Computed values

crystal	symmetry	system	functional	calculated band-gap energy [eV]	lab value
CsZnCl3	Pm-3m	-	GW (G₀W₀@PBE)	3.04	-
tetragonal Ba<sub>2</sub>O<sub>6</sub>PbTi	P4/mmm	P = 8 GPa	HSEsol	1.68	-
cubic SeZn	F-43m	using the ZnS cell parameters	LDA+U	2.09	unstrained SeZn (wurtzite, P63mc): band gap 2.8 eV (300 K, direct)
Li3LuBi2S6	P-3m1	-	G0W0 with spin-orbit coupling	1.67	-
perovskite O<sub>3</sub>TiY	Pnma	-	r2SCAN meta-GGA	0.13	band gap 1.0 eV (Mott gap, approximate)
half-Heusler HfPtGe	F-43m	+2% biaxial strain in the (110) plane	r2SCAN meta-GGA	1.04	-
rhombohedral MoNW	R3m	using the TaMoN cell parameters	PW91	0.00	-
monoclinic AuCl<sub>4</sub>Tl	C2/c	-	HSE06 hybrid DFT	2.41	-
half-Heusler NiSbY	-	ε_[001] = -1.5%, uniaxial	GGA-PBEsol	0.22	-
rhombohedral LuNaTe<sub>2</sub>	R-3m	-	HSE06 hybrid DFT	1.88	-
rhombohedral N<sub>3</sub>Na	-	+1.6% equibiaxial strain in (0001), other strain components zero	HSE06@PBE	5.32	-
rock-salt ClCs	-	-	GW (G₀W₀@PBE)	7.56	ClCs (Pm-3m): band gap 8.1 eV
rhombohedral C<sub>2</sub>TaTi	R-3m	-	GGA-PBE	0.00	-
Cs2AgAsI6	Fm-3m	-	HSE06 hybrid DFT	0.86	-
CuAu-ordered GaInSb<sub>2</sub>	P-4m2	-	DFT-LDA	0.00	Ga0.5In0.5Sb (alloy, F-43m): band gap 0.34 eV
tetragonal BeLi<sub>2</sub>O<sub>4</sub>Si	I-4	-	GGA-PBEsol	6.17	-
tetragonal BaO<sub>2</sub>	I4/mmm	+2.4% equibiaxial strain in (001), other strain components zero	vdW-DF2	2.48	-
cubic Cs<sub>2</sub>I<sub>6</sub>InSb	Fm-3m	-	r2SCAN meta-GGA	0.00	-
EuPt4In	F-43m	-	r2SCAN meta-GGA	0.00	-
hexagonal BMn<sub>4</sub>Y	P6/mmm	-	r2SCAN meta-GGA	0.00	-
BaSr	-	(010)-oriented film, ≈13-Å-thick layer, film plane {110} in the underlying cubic frame	GGA-PBEsol	0.00	-
YGaO3	P63/mmc	-	HSE06 hybrid DFT	4.39	-
trigonal As<sub>2</sub>CaCd<sub>2</sub>	P-3m1	-	HSE06 hybrid DFT	0.95	-
tetragonal Ba<sub>2</sub>Na<sub>2</sub>O<sub>5</sub>Sn	P-4m2	-	r2SCAN meta-GGA	2.53	-
Cs3LiPb5	I4mm	-	HSE06 hybrid DFT	0.98	-
B20 CoSi	-	P = 4.5 GPa	r2SCAN meta-GGA	0.00	-
tetragonal Cs<sub>2</sub>I<sub>6</sub>PbSn	P4/m	(001) in-plane biaxial strain of -1.2%	GGA-PBE	0.66	CsPb0.5Sn0.5I3 (alloy, Pnma): band gap 1.34 eV (film, optical absorption)
orthorhombic BeCs<sub>2</sub>I<sub>6</sub>Sr	Cmc2<sub>1</sub>	-	HSE06 hybrid DFT	4.84	-
rhombohedral As<sub>3</sub>B<sub>3</sub>GaSb	R3m	-	r²SCAN+rVV10	0.24	-
3C-CSi	F-43m	ε_[110] = +2%, uniaxial	PBE0	2.79	unstrained CSi (3C, F-43m): band gap 2.2 eV (bulk)
Mg3Zn3N4	P3m1	-	HSE06 hybrid DFT	1.30	-
KMg2BiTe	I4mm	-	HSE06 hybrid DFT	1.73	-